PET-MAD-S 1.6 (machine-learned potential) predicts that trigonal NbAlN2 in P3m1, no. 156 has a mean atomic volume of 11.8 Å³/atom. r²SCAN predicts that Pt2ZnGa3 in Pmc21 has an unscreened Drude plasma energy of 4.99 eV, a minimum unscreened ħω_p over polarizations of 3.93 eV, a first (lowest) plasmon energy of 16.92 eV, a solar absorptance at zero transmittance of 42 %, a T_vis of a 10 nm film of 21 % and a hyperbolic spectral bandwidth Δ(ħω) of 0.00 eV. r²SCAN gives monoclinic MgAu2In in P2/m, no. 10 a Re εr at 633 nm wavelength of -31 and an imaginary part of the dielectric function at 633 nm of 23. PET-OMat-S (machine-learned potential) predicts that tetragonal BaMoS4 in I41/a, no. 88 (+0.8% biaxial strain parallel to (001)) has a total energy per atom referenced to zero strain of 0.458 meV atom⁻¹ and a half-trace of the in-plane stress tensor (compression negative) of 0.305 GPa. PBEsol+DMFT at 600 K with J = 0.92 eV and a fixed double counting, paramagnetic predicts that Ti4Mn6GeSi in P-3m1 (j: 0.92, double counting: fixed, bands: pbesol, kelvin: 600) has a gap in the paramagnetic DMFT spectral function of 0.0 eV, an effective mass enhancement from dynamical mean-field theory of 1.95, a DMFT-calculated electronic heat capacity coefficient per f.u. of 54.2 mJ/(mol K²), a maximum persistent local moment μ_loc (one Cartesian component, paramagnetic DMFT) of 0.85 μB and a highest DMFT-calculated instantaneous local moment along the quantization axis of 2.24 μB. optB86b-vdW gives orthorhombic Fe3Al2Si4 in Cmcm, no. 63 a mean atomic volume of 12.4 Å³/atom. Measurements on it find a volume of 12.81 Å³/atom (293 K, diffraction). GGA-PBEsol predicts that orthorhombic Ir5Ni in Cmmm, no. 65 has a near-Fermi-level density of states (DOS, window half-width ≈ 0.2 eV) of 1.269 states/eV per atom, a G_Hill of 192.5 GPa, a VRH Young's modulus of 489.4 GPa, a ν (Hill average) of 0.271, a vL (polycrystal) of 5.426 km/s and a S-wave velocity of the polycrystalline material of 3.041 km/s. r²SCAN predicts that WAlO4 in C2/m (+2% biaxial strain in the (001) plane, other dimensions held) has a lowest q = 0 optical phonon frequency ν_opt (minus sign if imaginary) of 148.0 cm^-1. r²SCAN predicts that C-type Tm2Si2O7 has a Vzz(Si) of 2.10 ×10²¹ V/m² and an EFG asymmetry (Si) of 0.36. r²SCAN gives Cu2Au3Zn4 in C2/m an absorption cross section per unit volume of a small sphere in water from 400 to 700 nm of 20 μm²/μm³ and an absorption cross section per unit volume of a small sphere in water from 700 to 1350 nm of 1.9 μm²/μm³. r²SCANh predicts that triclinic Ag2V2O7 in P-1, no. 2 has a magnetization M of 0.00 Bohr magnetons per atom. r²SCAN gives monoclinic CuMo2SbO8 in C2/c, no. 15 (at a temperature of 300 K) a lattice thermal conductivity κL of an individual 100 nm crystallite along the a axis of 1.3 W/(m·K), a lattice thermal conductivity along the b axis within a single 100 nm grain of 1.6 W/(m·K) and a phonon thermal conductivity in the c direction inside one 100 nm grain of 2.2 W/(m·K). WC gives trigonal Pu2O2S in P-3m1, no. 164 (uniaxially strained by +2.4% along [0001], zero transverse strain) a magnetization M of 2.00 Bohr magnetons per atom. r²SCAN gives the monoclinic Ba2Ni5Ge4 (001) surface in C2/m, no. 12 (terminated by Ba over Ge) a surface formation energy of 0.52 J/m2. r²SCAN+rVV10 predicts that rhombohedral SnBiSb2 in R-3m, no. 166 has a hyperbolic spectral bandwidth Δ(ħω) of 0.00 eV and an average interband dielectric loss factor ε″ over the 800–2500 nm band of 95. r²SCAN with HSE06 band edges gives the N vacancy (V_N) in alpha-SrCN2 (multiplicity 4, Wyckoff letter c, fractional position 0.42, 0.25, 0.32) an E(0/+) - E_VBM of 3.58 eV, an E_CBM - E(0/+) of 1.26 eV, an E(-/0) - E_VBM of 4.45 eV and an E_CBM - E(-/0) of 0.38 eV. r²SCAN gives monoclinic CaGa3CmO7 in P21, no. 4 a Ga 4s electron count per atom (filled states) of 0.5, a normalized first moment of the occupied Ga 4s projected density of states about the VBM of -5.51 eV, a Ga 4p electron count per atom (filled states) of 0.8, a normalized first moment of the occupied Ga 4p projected density of states about the VBM of -3.39 eV, a per-atom curium 6d orbital population (occupied states) of 1.1 and a center of gravity of occupied Cm 6d states relative to the valence band edge Ev of -2.72 eV. r²SCAN predicts that the 151Eu Mössbauer resonance in hexagonal EuCoOS in P63mc, no. 186 has a Eu Mössbauer isomer shift with respect to EuF3 of -7.6 mm/s. r²SCAN gives monoclinic CaScMg4 in C2/m, no. 12 an E_f of -0.02 eV atom⁻¹. r²SCAN+rVV10 gives trigonal Gd2SiBr2 in P-3m1, no. 164 a Vzz(Gd) of 1.91 ×10²¹ V/m², an EFG asymmetry (Gd) of 0.13, an absolute value of eQV_zz/h at the gadolinium nucleus of 58.5 MHz, a highest nuclear quadrupole resonance frequency of gadolinium of 29.3 MHz, a Vzz(Si) of -0.42 ×10²¹ V/m² and an EFG asymmetry (Si) of 0.11. r²SCAN predicts that TbRuSi in Pnma has an average interband dielectric loss factor ε″ over the 800–2500 nm band of 26. r²SCAN+rVV10 with HSE06 band edges predicts that hexagonal copper(I) iodide (10-10) covered by orthorhombic potassium peroxide (111) has a band offset VBM(KO) − VBM(CuI) of 0.12 eV and a band offset CBM(KO) − CBM(CuI) of 1.76 eV. r²SCAN shifted to the HSE06 gap + SOC gives tetragonal Rb2Ca2BiP in P4mm, no. 99 a RI at 589 nm (polarization ⊥ c) of 3.01 and a real part of the refractive index for E ∥ c at 589 nm of 3.24. r²SCAN+rVV10 with HSE06 band edges predicts that a cubic vanadium nitride (100) contact to trigonal germanium nitride (10-10) (remark: this method failed a lab check: a barrier's change between two metals on one substrate) has a φBn of 1.62 eV and a φBp of 2.21 eV.